DFT results

Experiment gives HgS (F-43m) a volume of 25.05 Å³/atom (diffraction). According to MS2, zincblende HgS has a V/N of 26.3 Å3/atom.
According to HSE06, PtGe2 in Fm-3m, cubic (remark: doubtful: it includes the strain energy of another functional's geometry) has a formation energy of -0.37 eV per atom.